## In$_{3}$Zn in R$\bar{3}$m
DFT-r2SCAN results
computed band gap: 0.00 eV

## CuAu-ordered GaAlN2 in P-4m2
HSE06@PBE results
computed band gap: 4.17 eV

## TaO2Br in Cmcm
DFT-HSE06 results
computed band gap: 2.81 eV

## O$_{12}$TeY$_{6}$ in R$\bar{3}$
DFT-HSE06 results
computed band gap: 4.75 eV

## LiPbH3 in Pm-3m
DFT-r2SCAN results
computed band gap: 0.00 eV

## monoclinic LiYO2 in P21/c
DFT-HSE06 results
computed band gap: 5.79 eV

## AuS$_{2}$Sb in P3m1, at 2 GPa
DFT-PBE results
remark: doubtful: so small a gap may close between the k-points
computed band gap: 0.03 eV

## Li3As in P63/mmc
RPBE results
computed band gap: 0.73 eV

## CdNaRbTe$_{2}$ in I$\bar{4}$m2
DFT-HSE06 results
computed band gap: 1.85 eV

## W5Si3 in I4/mcm
DFT-r2SCAN results
computed band gap: 0.00 eV
lab value: band gap 0 eV (a metal, no gap)

## c-BN, +1% biaxial strain in the (111) plane, other dimensions held
GW (G0W0 from PBE) results
computed band gap: 6.01 eV
lab value: unstrained BN (cubic, F-43m): band gap 6.1 eV (single crystal, indirect, absorption onset, reflectance and transmittance)

## NiCu2Pt in F-43m
DFT-PBEsol results
computed band gap: 0.00 eV

## Ga$_{2}$Ni in P$\bar{3}$m1
DFT-PBEsol results
computed band gap: 0.00 eV

## FO$_{3}$SrV in Pnma
DFT-r2SCAN results
computed band gap: 3.20 eV

## BN$_{2}$Na$_{3}$ in P2$_{1}$/c, -1.6% biaxial strain in the (100) plane
rev-vdW-DF2 results
computed band gap: 1.77 eV

## Br$_{2}$Pb in Cmce, +1% biaxial strain in the (001) plane
GW (G0W0 from LDA) results
computed band gap: 3.74 eV
lab value: unstrained Br2Pb (Pnma): optical gap 3.93 eV (8 K, two-photon excitation spectroscopy)

## Rb2LaLuS4 in C2/m
DFT-PBEsol results
computed band gap: 2.31 eV

## CaBi2O4 in I4/mmm
DFT-r2SCAN results
computed band gap: 0.63 eV

## zinc-blende InP
GW (G0W0 from PBE) results
computed band gap: 1.10 eV
lab value: band gap 1.35 eV (300 K)

## TiNiSi in F-43m, -1.2% uniaxial strain along [001]
DFT-HSE06 results
computed band gap: 1.02 eV

## ordered Na$_{2.5}$Li$_{0.5}$As in P$\bar{6}$m2
DFT-PBE results
computed band gap: 0.23 eV

## N$_{2}$PRb in I$\bar{4}$2d
r2SCAN+rVV10 results
computed band gap: 3.78 eV

## Au, (001) thin film, about 10 Å thick, with Pt for the outermost Au
DFT-r2SCAN results
computed band gap: 0.00 eV

## ordered HgSe$_{0.25}$Te$_{0.75}$ in P$\bar{4}$m2
PBEsol0 results
remark: doubtful: the run may have ended in a false, metastable or unconverged electronic or spin state
computed band gap: 0.00 eV